Computed values

HSE06 gives F3Rh (Fd-3m) an electronic permittivity of 2.80, a refractive index of 1.67, a birefringence of 0.000, a reflectance below the gap of 0.064 and an electronic polarisability of 6.07 Å³ per formula unit.
r2SCAN predicts that CaLiO4P (P31c) has an electronic permittivity of 2.67, a refractive index of 1.63, a birefringence of 0.005, a reflectance below the gap of 0.058, an electronic polarisability of 6.90 Å³ per formula unit and a highest polar longitudinal frequency of 1143 cm-1.
r2SCAN gives ZnGeN2 (P21/c) an electronic permittivity of 5.36, an ionic permittivity of 4.32, a refractive index of 2.32, a birefringence of 0.044, a reflectance below the gap of 0.157 and an electronic polarisability of 6.76 Å³ per formula unit. Experiment gives ZnGeN2 (alloy, P63mc) a refractive index of 2.35 (film, at 632.8 nm, rutile prism coupling).
PBE0 predicts that Lu3Al5O12 (Ia-3d) has an electronic permittivity of 3.31, a lowest optical vibration at Γ of 87 cm⁻¹ and a highest vibration at Γ, with the longitudinal shift of 886 cm⁻¹.
HSE06 predicts that F6NiZr (R-3) has an electronic permittivity of 2.20, a refractive index of 1.48, a birefringence of 0.010, a reflectance below the gap of 0.038 and an electronic polarisability of 7.87 Å³ per formula unit.
HSE06 predicts that Mg2Mn3O8 (C2/m) has an electronic permittivity of 5.02, a refractive index of 2.24, a birefringence of 0.504, a reflectance below the gap of 0.146 and an electronic polarisability of 18.0 Å³ per formula unit.
HSE06 gives BaLu2O4 (Fd-3m) an electronic permittivity of 3.53, a refractive index of 1.88, a birefringence of 0.000, a reflectance below the gap of 0.093 and an electronic polarisability of 12.8 Å³ per formula unit.
r2SCAN predicts that HfMgN2 (R-3m) has an electronic permittivity of 7.19, a lowest optical vibration at Γ of 157 cm⁻¹, a highest vibration at Γ, with the longitudinal shift of 676 cm⁻¹ and a mean frequency of the polar vibrations of 219 cm⁻¹.
HSE06 gives Cu2RbS4V (Ama2) an electronic permittivity of 4.90, a refractive index of 2.21, a birefringence of 0.282, a reflectance below the gap of 0.143 and an electronic polarisability of 24.8 Å³ per formula unit.
HSE06 predicts that CaGe2N4Sr (I-4) has an electronic permittivity of 4.99, a refractive index of 2.23, a birefringence of 0.083, a reflectance below the gap of 0.146 and an electronic polarisability of 15.0 Å³ per formula unit.
r2SCAN+U and HSE06 predicts that Ba2CrNbO6 (Fm-3m) has an electronic permittivity of 4.96, an ionic permittivity of 19.7, a refractive index of 2.23, a birefringence of 0.000, a reflectance below the gap of 0.145 and an electronic polarisability of 17.8 Å³ per formula unit.
HSE06 gives nitratine (NNaO3) (R-3c) an electronic permittivity of 2.17, a refractive index of 1.47, a birefringence of 0.216, a reflectance below the gap of 0.037 and an electronic polarisability of 4.09 Å³ per formula unit. Experimentally, NNaO3 (R-3c) has a refractive index of 1.5 (nitratine, at 589 nm, mean refractive index) and a size of the birefringence of 0.251 (soda-niter, single crystal, at 589 nm).
HSE06 predicts that Ba3Al2P4 (Pnma) has an electronic permittivity of 7.53, a refractive index of 2.74, a birefringence of 0.087, a reflectance below the gap of 0.217 and an electronic polarisability of 39.7 Å³ per formula unit.
r2SCAN+U and HSE06 predicts that BCoH2O6P (P3_121) has an electronic permittivity of 2.71, an ionic permittivity of 3.63, a refractive index of 1.65, a birefringence of 0.035, a reflectance below the gap of 0.059 and an electronic polarisability of 8.85 Å³ per formula unit.
HSE06 gives C10H10Br4MnN2 (C2/c) an electronic permittivity of 3.49, a refractive index of 1.87, a birefringence of 0.246, a reflectance below the gap of 0.092 and an electronic polarisability of 35.8 Å³ per formula unit.
r2SCAN predicts that Ag2PdCl4 (Cmce) has an electronic permittivity of 4.76, an ionic permittivity of 5.82, a refractive index of 2.18, a birefringence of 0.048, a reflectance below the gap of 0.138 and an electronic polarisability of 22.0 Å³ per formula unit.
r2SCAN predicts that AlCuTe4Zn2 (I-4) has an electronic permittivity of 8.21, a lowest optical vibration at Γ of 60 cm⁻¹, a highest vibration at Γ, with the longitudinal shift of 325 cm⁻¹ and a mean frequency of the polar vibrations of 185 cm⁻¹.
r2SCAN gives monoclinic Cu2S3Si an electronic permittivity of 7.89, an ionic permittivity of 1.83, a refractive index of 2.81, a birefringence of 0.081, a reflectance below the gap of 0.226 and an electronic polarisability of 17.4 Å³ per formula unit.
r2SCAN predicts that KAsO2 (Pbcm) has an electronic permittivity of 3.00, an ionic permittivity of 3.62, a refractive index of 1.73, a birefringence of 0.186, a reflectance below the gap of 0.072 and an electronic polarisability of 6.89 Å³ per formula unit.
HSE06 predicts that CdInPSe (R3m) has an electronic permittivity of 7.64, a refractive index of 2.76, a birefringence of 0.023, a reflectance below the gap of 0.220 and an electronic polarisability of 17.6 Å³ per formula unit.
HSE06 predicts that AgNiCo2F8 (Cmmm) has an electronic permittivity of 3.20, a refractive index of 1.79, a birefringence of 0.116, a reflectance below the gap of 0.080 and an electronic polarisability of 14.8 Å³ per formula unit.
r2SCAN predicts that H3LiO6Se2 (Pc) has an electronic permittivity of 2.97, an ionic permittivity of 4.13, a refractive index of 1.72, a birefringence of 0.055, a reflectance below the gap of 0.071 and an electronic polarisability of 12.3 Å³ per formula unit.
r2SCAN gives MgN2Zn2 (P-3m1) an electronic permittivity of 7.22, a lowest optical vibration at Γ of 146 cm⁻¹, a highest vibration at Γ, with the longitudinal shift of 611 cm⁻¹ and a mean frequency of the polar vibrations of 190 cm⁻¹.
HSE06 predicts that farringtonite Mg3(PO4)2 (P21/c) has an electronic permittivity of 2.35, a refractive index of 1.53, a birefringence of 0.016, a reflectance below the gap of 0.044 and an electronic polarisability of 11.7 Å³ per formula unit. In the lab, it shows a refractive index of 1.544 (farringtonite, at 589 nm, middle principal value).